Simulation summary

## CaGa2Br4 in C2/m
r²SCAN+rVV10 results
E(VB) − E(VB−1): 0.76 eV

## La-Pd-Au-Sn compound La2Pd4AuSn3 in P-4m2
DFT (r2SCAN) results
5d orbital population per Au atom (occupied states): 9.7
gold 5d band centre (filled states only, Fermi level at zero): -4.48 eV
5s orbital population per Sn atom (occupied states): 1.4
tin 5s band centre (filled states only, Fermi level at zero): -7.70 eV
5p orbital population per Sn atom (occupied states): 2.8
tin 5p band centre (filled states only, Fermi level at zero): -2.76 eV

## TiTaNbIr in F-43m, (110) surface, 11.2 Å film
DFT (r2SCAN) results
work function: 4.5 eV

## Li4MnV3O8 (lithium manganese vanadium oxide) in C2/m
r²SCAN+U results
magnetisation μ_0M: 0.16 T

## RbTlPuSe3 (rubidium thallium plutonium selenide) in P2_1/m
r²SCAN+rVV10 results
EFG V_zz (Rb): -5.09 ×10²¹ V/m²
EFG asymmetry parameter η at the Rb site: 0.30
Rb quadrupolar coupling constant C_Q (absolute value): 16.4 MHz
highest-frequency Rb NQR line: 8.34 MHz
EFG V_zz (Tl): -6.27 ×10²¹ V/m²
EFG asymmetry parameter η at the Tl site: 0.09

## RbFeVSe3 (rubidium iron vanadium selenide) in P2_1/m
DFT (r2SCAN) results
magnetisation μ_0M: 0.15 T
spin polarization at the Fermi level: -61 %

## RbLiTcBr6 (rubidium lithium technetium bromide) in P-31c
r²SCAN+rVV10 results
Li quadrupolar coupling constant C_Q (absolute value): 0.0099 MHz
highest-frequency Li NQR line: 0.005 MHz
EFG V_zz (Tc): -0.043 ×10²¹ V/m²
EFG asymmetry parameter η at the Tc site: 0.22
Tc quadrupolar coupling constant C_Q (absolute value): 0.133 MHz
highest-frequency Tc NQR line: 0.022 MHz

## BaMg5As4 in P-3m1, Mg vacancy, site 2d at 1/3 2/3 0.66, in the growth that favours it most
r²SCAN with HSE06 band edges results
remark: further charges may be stable
ΔE_f(q = +4) with the Fermi energy at the VBM: 1.90 eV
ΔE_f(q = +3) with the Fermi energy at the VBM: 2.02 eV
ΔE_f(q = +2) with the Fermi energy at the VBM: 2.26 eV
ΔE_f(q = -1) with the Fermi energy at the VBM: 2.02 eV
ΔE_f(q = -2) with the Fermi energy at the VBM: 2.07 eV

## Bi4As2Se3 in P-3m1
r²SCAN+rVV10 results
shear modulus μ: 28.1 GPa
Young modulus: 69.2 GPa
negative ratio of transverse to axial strain: 0.23
theoretical density: 8.06 g/cm³
hydrostatic bulk modulus: 39.9 GPa
Ranganathan–Ostoja-Starzewski anisotropy index: 1.4

## V2FeRuSb2 (vanadium iron ruthenium antimonide) in Pm
hybrid DFT (HSE06) results
computed band gap E_g: 0.0 eV

## Nb-Ir-Co compound NbIrCo in P6_3/mmc
hybrid DFT (HSE06) results
elastic stiffness c33: 535.0 GPa
elastic stiffness c44: 126.3 GPa
Poisson's ratio from the Hill-averaged bulk and shear moduli: 0.295
longitudinal sound velocity v_l (polycrystalline): 5.915 km/s
transverse acoustic velocity v_T in polycrystalline form: 3.192 km/s
Θ_D (elastic): 444.6 K

## Fe2O3 (iron(III) oxide) in Pna2_1
hybrid DFT (HSE06) results
computed direct gap E_g^dir: 3.30 eV
measured: Fe2O3 (Pna21): band gap 2.1 eV (film, Tauc plot)